Q: What does DFT-PBEsol give for AlGaZn2Ir4 (P4/mmm, no. 123)?
A: The bulk modulus is 245 GPa.

Q: What does DFT-r2SCAN give for Y6CN2S3 (C2/m, no. 12)?
A: The bulk modulus is 121 GPa.

Task: estimate the DFT-r2SCAN result for Sn2CoZr6 (P-62m, no. 189).
Answer: bulk modulus 115 GPa

Q: What does DFT-r2SCAN give for Be3HgS4 (P-43m)?
A: The bulk modulus is 86 GPa.

Task: estimate the DFT-r2SCAN result for Sc6Zn5Ga (Cmmm).
Answer: bulk modulus 83 GPa

Task: estimate the DFT-r2SCAN result for KPu2F8 (C2/m).
Answer: bulk modulus 57 GPa

Q: What does DFT-r2SCAN give for Fe2Zr2Hf3 (C2/m, no. 12)?
A: The bulk modulus is 111 GPa.

Q: What does DFT-r2SCAN give for NbTi2B4 (Immm, no. 71)?
A: The bulk modulus is 250 GPa.

Q: What does DFT-r2SCAN give for Na2Li(NH2)3 (P42/m)?
A: The bulk modulus is 28 GPa.

Q: What does DFT-r2SCAN give for PdZn3 (I4/mmm)?
A: The bulk modulus is 132 GPa.

Q: What does DFT-r2SCAN give for Zn4RuZr (F-43m, no. 216)?
A: The bulk modulus is 155 GPa.

Task: estimate the PET-MAD-S 1.6 (machine-learned potential) result for CuK5SbAs (R3m, no. 160).
Answer: bulk modulus 19 GPa

Q: What does DFT-r2SCAN give for Mo3LiB8 (C2/m, no. 12)?
A: The bulk modulus is 272 GPa.

Q: What does DFT-PBEsol give for MgBaTeSe (Pm, no. 6)?
A: The bulk modulus is 42 GPa.

Q: What does DFT-r2SCAN give for PbPd2Tb2 (P4/mbm, no. 127)?
A: The bulk modulus is 91 GPa.

Task: estimate the DFT-r2SCAN result for GaZnMn2 (P4/mmm, no. 123).
Answer: bulk modulus 90 GPa

Task: estimate the r²SCAN+rVV10 result for C2HN7O6 (P21/c).
Answer: bulk modulus 14 GPa

Q: What does RPA give for BIBO (BIBO) (geometry optimized with r2SCAN) (remark: Reuss's bound; only a stand-in for this quantity)?
A: The bulk modulus is 28 GPa.
Experiment gives BiB3O6 (C2) a bulk modulus of 38 GPa (high-pressure powder XRD).

Task: estimate the DFT-PBEsol result for LuTaC2 (R-3m).
Answer: bulk modulus 235 GPa

Task: estimate the DFT-PBEsol result for Pb2Ru (I4/mcm, no. 140).
Answer: bulk modulus 107 GPa

Task: estimate the DFT-r2SCAN result for GaAgSeTe (I212121, no. 24).
Answer: bulk modulus 50 GPa

Task: estimate the DFT-r2SCAN result for AlGa2Ca2 (C2/m, no. 12).
Answer: bulk modulus 50 GPa

Q: What does DFT-r2SCAN give for Al2Ba3 (Cmmm, no. 65)?
A: The bulk modulus is 18 GPa.

Task: estimate the revPBE result for MnAl2O4 spinel (Fd-3m).
Answer: bulk modulus 171 GPa
As measured, MnAl2O4 (Fd-3m) has a bulk modulus of 200 GPa (single crystal, Brillouin scattering).

Task: estimate the r²SCAN+U result for double perovskite barium manganese tungstate.
Answer: bulk modulus 135 GPa

Task: estimate the DFT-r2SCAN result for TaGd3O7 (P-1, no. 2).
Answer: bulk modulus 163 GPa

Q: What does DFT-PBEsol give for Rh2BaO6 (P-31m, no. 162)?
A: The bulk modulus is 93 GPa.

Task: estimate the HISS result for Zn2ZrHf (P4/mmm, no. 123).
Answer: bulk modulus 119 GPa

Q: What does DFT-PBEsol give for GaFe2Ti2C3 (P63/mmc, no. 194)?
A: The bulk modulus is 225 GPa.

Task: estimate the Stillinger-Weber (force field) result for Cd3Zn3S2Te4 (P3m1).
Answer: bulk modulus 55 GPa

Task: estimate the DFT-r2SCAN result for SnNi2Y2 (Cmmm, no. 65).
Answer: bulk modulus 90 GPa

Task: estimate the DFT-r2SCAN result for Ni2Zr3Ge4 (C2/m, no. 12).
Answer: bulk modulus 144 GPa